Computed values

## ordered Ta₀.₇Nb₀.₃ (P2₁/m)
r2SCAN results
mean atomic volume: 18 Å³/atom

## C₁₇H₁₃F₃O₅S (P-1), at 0.5 GPa
CHGNet 0.3.0+D3(BJ) (machine-learned potential) results
mean atomic volume: 9 Å³/atom
observed: C17H13F3O5S (P-1) at ambient pressure: volume = 10.85 Å³/atom (273 K, diffraction)